At the LDA level, In3GaP4 (P-43m) shows a calculated energy band gap of 0.5 eV. Measurements on In0.75Ga0.25P (P63mc) find a band gap of 1.6 eV (nanostructure, 10 K, photoluminescence assigned to band-to-band emission).